Formula & Symmetry & Case & experiment & Method & Result \\
\hline
TlSeH & P21/m & - & - & r²SCAN & magnetization M 0.00 μB/atom \\
monoclinic As1 Na1 O5 V1 & P2$_{1}$/c & - & - & r²SCAN & magnetization M 0.00 μB/atom \\
tetragonal gallium arsenate & I4$_{1}$md & - & - & a calculation of effective masses (r2SCAN on HSE06's structure, without spin-orbit coupling) & minimum eigenvalue of the hole effective-mass tensor 1.31 m0; maximum eigenvalue of the hole effective-mass tensor 2.30 m0; splitting between the top two valence bands at the VBM 0.57 eV; minimum energy separation to the next conduction band for states near the CBM 3.74 eV; smallest energy separation to the next band among states near the valence band maximum 0.48 eV \\
BaBe2SbAs & P4/mmm & - & - & GGA-PBE & magnetization M 0.00 μB/atom \\
hexagonal lithium phosphide & P6$_{3}$/mmc & +0.5% biaxial strain parallel to (11$\bar{2}$0) & - & GGA-PBEsol & calculated minimum direct band gap 2.062 eV \\
rhombohedral magnesium germanium nitride & R$\bar{3}$m & - & - & PET-MAD-S 1.6+D3(BJ) (machine-learned potential) & VRH shear modulus G 163.8 GPa; Hill-averaged Young's modulus 392.2 GPa; C11 489.2 GPa; C12 145.1 GPa; C13 46.90 GPa; C33 494.0 GPa \\
tetragonal Mg1 Mn1 Sn1 & P4/nmm & - & - & r2SCAN+rVV10 & ρ$_{calc}$ 5.30 g cm⁻³; decomposition energy (negative if stable) -3 meV/atom; cohesive energy of the solid 3.09 eV atom⁻¹; D(E$_{F}$) 0.35 per eV per atom \\
tetragonal Cd1 Hg1 Mg1 & P4mm & - & - & r²SCAN & average volume per atom 21.1 Å³/atom \\
rhombohedral I6 P1 Sb1 & R3 & gap: HSE06 & - & the Bethe-Salpeter equation (on r2SCAN's bands, from HSE06's gap) & first bright exciton energy (based on the HSE06 gap) 2.44 eV \\
monoclinic B2 N1 P1 & Cm & - & - & GGA-PBEsol & formation enthalpy -0.39 eV atom⁻¹ \\
Hf2CoCuSn2 & P-42c & - & - & r²SCAN & ρ$_{calc}$ 10.48 g cm⁻³; decomposition energy (negative if stable) -101 meV/atom; cohesive energy of the solid 5.10 eV atom⁻¹ \\
orthorhombic C1 Li1 & Immm & - & density 1.31 g/cm³ (orthorhombic, X-ray) & GGA-PBE & ρ$_{calc}$ 1.34 g cm⁻³; decomposition energy (negative if stable) 4 meV/atom; cohesive energy of the solid 4.73 eV atom⁻¹ \\
trigonal titanium disulfide & P$\bar{3}$m1 & 2D sheet, layer count 2 & - & r2SCAN+rVV10 & energy of cleavage 0.36 J m⁻² \\
trigonal Eu1 Hf1 O6 Sb1 & P312 & - & - & r²SCAN & ρ$_{calc}$ 7.42 g cm⁻³; decomposition energy (negative if stable) 76 meV/atom; cohesive energy of the solid 5.87 eV atom⁻¹ \\
tetradymite (Bi$_{2}$Te$_{2}$S) & R$\bar{3}$m & - & band gap 0.22 eV (polycrystal, from the Seebeck coefficient against temperature) & HSE & calculated lowest direct bandgap 0.78 eV \\
orthorhombic Lu2 N5 Sc3 & Immm & - & - & GGA-PBE & VRH shear modulus G 152.9 GPa; Hill-averaged Young's modulus 364.4 GPa \\